DFT results

[MACE-MPA-0 (machine-learned potential)] G-phase MnAl12, under biaxial strain of +1.5% in the (001) plane: energy relative to the unstrained cell = 2.767 meV/atom, mean in-plane stress, positive in tension = 1.838 GPa
[EAM (force field)] TiPtAuAg (I-4m2, no. 119) (remark: without LO-TO splitting): top optical phonon = 228 cm⁻¹
[DFT-r2SCAN] Sr3In7Ga4 (C2/m): plasma frequency = 4.07 eV, rms Fermi velocity = 6.98 ×10⁵ m/s, resistivity times mean free path = 22.5 ×10⁻¹⁶ Ω m², lowest plasma frequency = 3.41 eV, highest plasma frequency = 4.46 eV, resistivity times mean free path along best axis = 18.7 ×10⁻¹⁶ Ω m²
[DFT-r2SCAN] Ti8C2N3 (C2/m, no. 12), (111) facet: surface energy = 2.26 J/m²
[DFT (LDA)] Mg3ScNi4 (P4/mmm, no. 123), neutral missing Mg atom (next to 5 Mg, 8 Ni and 1 Sc), supercell of 32 atoms (remark: doubtful: the average over energy may be far from the value at the Fermi level itself, and can even change the other way): density of states within about 0.4 eV of the Fermi level = 0.541 states/eV per atom
[r2SCAN+U] Ba2CrO3F (P4/nmm), (001) surface, ending in F over Ba: outer atoms move out from slab middle (F) = -0.12 Å
[DFT-r2SCAN] NbMnGe (P-62m, no. 189): resistivity times mean free path along worst axis = 24.4 ×10⁻¹⁶ Ω m²
[DFT-r2SCAN] Mn2Pd3Pt (Cmmm): energy of formation = -0.47 eV per atom
[r2SCAN+rVV10] AgSn2SbTe4 (P2/m, no. 10): states at the Fermi level per eV per atom of its element (Te 5p) = 0.13
[r2SCAN+rVV10 with HSE06 band edges] TlInSe2(211) (I4/mcm)/RbPrSe2(10-11) (R-3m) heterojunction (remark: 4f levels left out): valence offset (film less substrate) = 0.664 eV, conduction offset (film less substrate) = -0.902 eV
[r2SCAN+U] KTl2PuCl6 (P2_1/c, no. 14): volume = 32.6 Å³ per atom
[r2SCAN with HSE06 band edges] CuMg2GaS4 (I-42m, no. 121), Ga-on-Mg antisite defect, growth conditions giving the lowest defect formation energy: formation energy with Fermi level at valence band top (charge +1) = -1.37 eV, formation energy with Fermi level at valence band top (charge -1) = 3.88 eV
[r2SCAN+rVV10] BaAu6Bi2 (Immm, no. 71): width of hyperbolic range = 0.00 eV, mean interband ε2 from 800 to 2500 nm = 29
[DFT-HSE06] Li2CdGeTe4 (I-42m, no. 121): calculated smallest direct gap = 1.579 eV
[DFT-PBEsol] HoRuGa3 (Pm-3m, no. 221): volume = 16.8 Å³ per atom
[r2SCAN with HSE06 band edges] chalcopyrite ZnSiAs2, As interstitial: transition level above valence band (+1/0) = 0.77 eV, transition level below conduction band (+1/0) = 1.00 eV, transition level above valence band (0/-1) = 1.06 eV, transition level below conduction band (0/-1) = 0.71 eV
[DFT-HSE06] bcc W: volume = 15.8 Å³ per atom [expt.: volume = 15.85 Å³/atom (298 K, diffraction)]
[DFT-r2SCAN] Sc5In2Sb (I4/mcm): bulk modulus = 70 GPa
[r2SCAN+rVV10] GeTeSe (P2_1/m, no. 11), at a temperature of 300 K: frequency below which heat is carried (50%) = 36 cm-1, frequency below which heat is carried (90%) = 100 cm-1
[DFT-r2SCAN] alpha-LiGaO2 (R-3m, no. 166) (remark: without LO-TO splitting): top optical phonon = 593 cm⁻¹
[r2SCAN+rVV10] K3Y2ScS6 (C2/m), at 600 K: median free path (heat carriers) = 13 nm, median speed (heat carriers) = 2.9 km/s, median lifetime (heat carriers) = 4.1 ps
[DFT-r2SCAN] V2Ru5As (Pbam): permittivity at 633 nm (ε1) = 15, permittivity at 633 nm (ε2) = 52
[DFT-HSE06] Ti2Co (I4/mcm, no. 140), in the unit cell of Zr2Co: lowest optical phonon at the zone centre (negative if imaginary) = -35.03 cm⁻¹
[r2SCAN+rVV10] ZrSe2Cl12 (Fdd2, no. 43): hole mass (along c) = 4.0 m_e, hole mass (along a) = 12 m_e, hole mass (along b) = 16 m_e
[DFT-PBEsol] BAl6P6As (R3m): energy of formation = -0.40 eV per atom
[DFT-r2SCAN] CsSO3F (P2_1/c, no. 14): nearest neighbours (S–O) = 1.44 Å, nearest neighbours (S–F) = 1.62 Å, nearest neighbours (Cs–O) = 3.13 Å
[DFT-r2SCAN] CaPdPt (Imma, no. 74): electrons per atom (filled shells, Pd 4d) = 9.5, band centre from the Fermi level (filled shells, Pd 4d) = -3.03 eV, electrons per atom (filled shells, Pt 5d) = 9.2, band centre from the Fermi level (filled shells, Pt 5d) = -3.21 eV
[r2SCAN+rVV10] CsAuSe3 (C2/c), (110) surface, 11.0 Å film: surface ionization energy = 5.28 eV
[AM05] BaSrMg5Ag5 (Pmmm, no. 47): calculated band gap = 0.00 eV
[HSE06+D3(BJ)] C34H42N6NiS4 (P-1), at 1.5 GPa (remark: doubtful: the cell isn't fully relaxed): calculated band gap = 1.25 eV
[HSE06+BSE] powellite (CaMoO4), +3% [110] uniaxial strain, lateral dimensions fixed: binding energy of the lowest direct exciton = 1.472 eV, energy of the lowest bright exciton = 3.924 eV, refractive index at 589 nm with excitons = 2.062 [expt.: unstrained CaMoO4 (powellite, tetragonal, I41/a): refractive index = 1.974 (at 589 nm)]
[DFT (LDA)] Pd5PbAs (P4/mmm, no. 123), under biaxial strain of -1.6% in the (001) plane (remark: doubtful): density of states within about 0.2 eV of the Fermi level = 0.362 states/eV per atom, energy relative to the unstrained cell = 5.382 meV/atom